Calculated properties

crystal; symmetry; system; experiment; functional; remark; result
rock-salt AgCl; Fm-3m; -; volume = 21.33 Å³/atom (diffraction); DFT (LDA); -; atomic volume 19.2 Å3/atom
Mg3Ca2Sr; P4/mmm, no. 123; -; -; DFT-r2SCAN; -; "Sr-site V_zz -1.64 ×10²¹ V/m²; electric field gradient asymmetry η at the strontium nucleus 0.00; absolute value of the nuclear quadrupole coupling constant of strontium 12.1 MHz; position of the highest-frequency peak in the strontium NQR spectrum 2.01 MHz; Ca-site V_zz 0.30 ×10²¹ V/m²; electric field gradient asymmetry η at the calcium nucleus 0.00"
AlAuSe2; R-3m, no. 166; -; -; DFT-HSE06; -; calculated energy band gap 1.92 eV
CuCe2O4; I4/mmm, no. 139; -; -; DFT-r2SCAN; -; formation enthalpy -3.01 eV/atom
Sc4SrO6; Cmcm, no. 63; (001) surface, half a layer of SrO termination above O; -; DFT-r2SCAN; -; "Δz of surface Sr (positive away from the slab center) 0.22 Å; Δz of surface O (positive away from the slab center) -0.11 Å"
BaB2Se4; Cccm, no. 66; Se interstitial (Se_{i}); -; r2SCAN+rVV10 with HSE06 band edges; -; emission FWHM at room temperature for electron capture in charge state +2 0.44 eV
Ti2CaO4; Cmcm, no. 63; biaxial ε_∥ = -0.5%, (001) plane; -; PBEsol+DMFT; -; "largest long-lived d-shell local moment in the paramagnetic state 0.228 Bohr magnetons; largest unscreened (instantaneous) d-shell local moment 1.337 Bohr magnetons; mass enhancement m*/m 1.449"
BiSbSe2Te; P3m1; -; BiSbSe2Te (tetradymite solid solution, R-3m): band gap = 0.3 eV (77 K, scanning tunneling spectroscopy); HSE06+D3(BJ); -; calculated minimum direct energy gap 0.704 eV
SnPbTeSe; R3m, no. 160; (10-17) surface; -; r2SCAN+rVV10; -; γ_surf 0.40 J/m^2
Zr2Mg3; R-3m, no. 166; Zr-site Hf (Hf_{Zr}), 1 in every 14 substituted; -; TM; -; density of states within about 0.4 eV of the Fermi energy 0.758 states/eV per atom
film of ZrO2(110) (P2_1/c) on HfSiO4(110) (I4_1/amd); -; -; -; r2SCAN+rVV10 with HSE06 band edges; -; "band offset VBM(ZrO2) − VBM(HfSiO4) 0.92 eV; band offset CBM(ZrO2) − CBM(HfSiO4) -1.17 eV"
Ni15Co2Ca2; R-3m, no. 166; -; -; DFT-r2SCAN; -; "local magnetic moment on Ca -0.07 Bohr magnetons; local magnetic moment on Co 2.06 Bohr magnetons"
Cr2SrBaO8; R-3, no. 148; -; -; DFT-r2SCAN; -; "bandgap pressure coefficient α_P -4.6 meV/GPa; calculated band-gap deformation potential dE_g/d ln V 0.21 eV; bulk modulus B 46.2 GPa"
V(110) on a HfO2(110) (polar orthorhombic hafnia structure) substrate; -; -; -; r2SCAN+rVV10; this method failed a lab check: a work of adhesion's change between two substrates; "work of interfacial separation per unit area 2.50 J/m^2; interfacial work of adhesion (bounded above by 2γ of the metal) 2.50 J/m^2; wetting angle 98 deg"
Y2SrSe4; Cmcm, no. 63; -; -; r2SCAN+rVV10; -; "c-axis hole mass m_h,c 0.40 m₀; hole effective mass along the b axis 1.5 m₀; hole effective mass along [100] 2.5 m₀"
Ir3Ge7; Im-3m, no. 229; -; -; HSE06+SOC; -; "intrinsic thermopower at room temperature 35 uV/K; intrinsic thermopower at 600 K 50 uV/K; intrinsic thermopower at 900 K 43 uV/K"